Task: estimate the vdW-DF2 result for Cs2Ag2TiS4 [P42/mcm].
Answer: enthalpy of formation -1.16 eV per atom

Task: estimate the LDA result for a sheet of SnVS$_{4}$ [P2/c] (1L) (remark: doubtful: it includes the strain energy of another functional's geometry).
Answer: enthalpy of formation -0.63 eV per atom

Q: What does LDA give for Pd$_{6}$ZrHf [P4/mmm] (remark: doubtful: it includes the strain energy of another functional's geometry)?
A: The enthalpy of formation is -0.87 eV per atom.

Q: What does PET-MAD-S 1.6 (machine-learned potential) give for AlZn$_{2}$MgCa [I$\bar{4}$m2]?
A: The enthalpy of formation is -0.27 eV per atom.

Q: What does r2SCAN+rVV10 give for RuCuSrGe$_{2}$ [I$\bar{4}$m2]?
A: The enthalpy of formation is -0.40 eV per atom.

Task: estimate the r²SCAN result for InSi [P-1].
Answer: enthalpy of formation 0.04 eV per atom

Q: What does RPA give for phenacite (beryllium silicate) (using the r²SCAN-relaxed structure)?
A: The enthalpy of formation is -3.08 eV per atom.
In the lab, it shows a formation enthalpy of -2117 kJ/mol, or -3.134 eV/atom (298 K, NIST-JANAF thermochemical tables).

Task: estimate the r2SCAN+D3(BJ) result for TiTa2W3N6 [P3m1].
Answer: enthalpy of formation -0.90 eV per atom

Task: estimate the MACE-MPA-0 (machine-learned potential) result for PdNiK$_{4}$Se$_{4}$ [C2/m].
Answer: enthalpy of formation -0.87 eV per atom

Q: What does PBEsol give for LaAu4Sn [F-43m]?
A: The enthalpy of formation is -0.48 eV per atom.

Q: What does LDA give for AuNiMoTi [P4mm]?
A: The enthalpy of formation is -0.16 eV per atom.

Q: What does r2SCAN+U give for V$_{2}$AuO$_{6}$ [C2/c]?
A: The enthalpy of formation is -1.74 eV per atom.

Task: estimate the r²SCAN result for Fe$_{8}$Ta$_{3}$Mg [P3m1].
Answer: enthalpy of formation -0.02 eV per atom

Q: What does r²SCAN give for In$_{2}$PdMg$_{3}$La$_{3}$ [P$\bar{6}$2m]?
A: The enthalpy of formation is -0.55 eV per atom.

Task: estimate the PBEsol result for NbC$_{8}$ [P6/mmm].
Answer: enthalpy of formation 0.30 eV per atom

Task: estimate the r2SCAN+rVV10 result for Ba$_{2}$TeSe [R3m].
Answer: enthalpy of formation -2.15 eV per atom